Simulation summary

r²SCAN gives InPd₆Ba₂B in R3̄m an ε2 at 0.5 eV excluding the intraband (Drude) term of 33, an ε2 at 0.75 eV excluding the intraband (Drude) term of 32, an ε2 at 1 eV excluding the intraband (Drude) term of 31, an ε2 at 1.25 eV excluding the intraband (Drude) term of 19, an ε2 at 1.5 eV excluding the intraband (Drude) term of 14 and an ε2 at 2 eV excluding the intraband (Drude) term of 21.
r²SCAN predicts that Al₃TiZr₁₂ in P4/mmm has a Ti-site Vzz of -1.63 ×10²¹ V/m², a (Vxx − Vyy)/Vzz at the Ti site of 0.11, a magnitude of the Ti quadrupole coupling constant of 9.74 MHz and a highest Ti NQR frequency of 2.09 MHz.
HSE06+D3(BJ) predicts that AsOBr in P4/nmm has a minimum optical phonon frequency ω_min at the Γ point (imaginary modes negative) of -181.0 cm⁻¹.
In the lab, NaNO2 (Imm2) shows an optical gap of 3.22 eV (77 K, optical absorption onset). vdW-DF3-opt2 gives sodium nitrite in Imm2 a calculated direct band gap of 2.58 eV.
LDA predicts that Ni₂YGeSb in Fmm2 has a density of electronic states g(E) within roughly 0.4 eV on either side of the Fermi level of 0.538 states/eV per atom.
LDA gives a two-dimensional (2D) nanosheet of GeSeTe in Pmm2 (3 layers) a density of electronic states g(E) within roughly 0.2 eV on either side of the Fermi level of 0.333 states/eV per atom.
HSE06 gives Ir₃Mo in P6₃/mmc (-0.75% biaxial strain in the (0001) plane) a minimum optical phonon frequency ω_min at the Γ point (imaginary modes negative) of 107.8 cm⁻¹.
r²SCAN predicts that MgLaCaSbO₆ in P2₁ has a ρ of 5.67 g/cc and an energy of cohesion of 5.58 eV atom⁻¹.